{"formula": "LaCeH2S2", "sg": "P-6m2", "xc": "r2SCAN", "E_hull [meV atom⁻¹]": 1, "cohesion energy [eV atom⁻¹]": 4.89, "ρ [g/cm3]": 5.37}
{"formula": "LiCa2CuN2", "sg": "P42/mnm", "xc": "r2SCAN+rVV10", "modulus of elasticity in shear [GPa]": 46, "Young's modulus [GPa]": 117}
{"formula": "CdSnF6", "sg": "R-3", "measured": "volume 15.06 Å³/atom (diffraction)", "xc": "r2SCAN", "mean atomic volume [A^3/atom]": 15.0}
{"formula": "Mo0.75W0.25Te2 on InSe", "xc": "HSE06 with r2SCAN's spin-orbit shift", "calculated band gap Eg of InSe [eV]": 2.388, "calculated band gap Eg of Mo0.75W0.25Te2 [eV]": 1.328}
{"formula": "perovskite CaNbO3", "xc": "PBEsol", "ρ [g/cm3]": 4.98, "formation energy with respect to competing phases [meV atom⁻¹]": 54, "N(EF) [per eV per atom]": 0.33}
{"formula": "Zr2ReIn", "sg": "P4/mmm", "xc": "PBEsol", "net magnetization [μB/atom]": 0.00}
{"formula": "half-Heusler URhSb", "case": "121Sb Mössbauer spectroscopy", "xc": "r2SCAN", "δIS (Sb, rel. to InSb) [mm/s]": 1.47, "quadrupolar coupling constant at the Sb nucleus [mm/s]": 0.63, "electric field gradient (EFG) Vzz at antimony nuclei [×10²¹ V/m²]": -1.44, "η of the EFG at Sb": 0.00}
{"formula": "MnInF5", "sg": "C2/c", "xc": "r2SCAN+U", "Curie–Weiss θ [K]": -16}
{"formula": "K3PbCu2F9", "sg": "P-3m1", "xc": "r2SCAN", "μ_Cu [μ_B]": 0.75}
{"formula": "Ba4Cu2Sc2O9", "sg": "Fmmm", "xc": "Boltzmann equation in r2SCAN+U", "remark": "without scattering by spins", "r2SCAN+U Boltzmann-transport phonon thermal conductivity anisotropy factor (highest/lowest direction) at room temperature": 1.21, "lattice thermal conductivity along the least conductive direction at room temperature (BTE, r2SCAN+U) [W/m-K]": 2.84, "κl,avg at room temperature from r²SCAN+U [W/m-K]": 3.20}
{"formula": "Y4RuIn3", "sg": "P4/mmm", "case": "gap: HSE06", "xc": "r2SCAN, with independent particles", "absorber thickness for OD = 3 at λ = 193 nm [nm]": 52, "193 nm refractive index (RI) of the film": 0.98, "k (film, λ = 193 nm)": 2.15}
{"formula": "MgCr3Pd12", "sg": "P4/mmm", "xc": "r2SCAN", "K0 [GPa]": 161}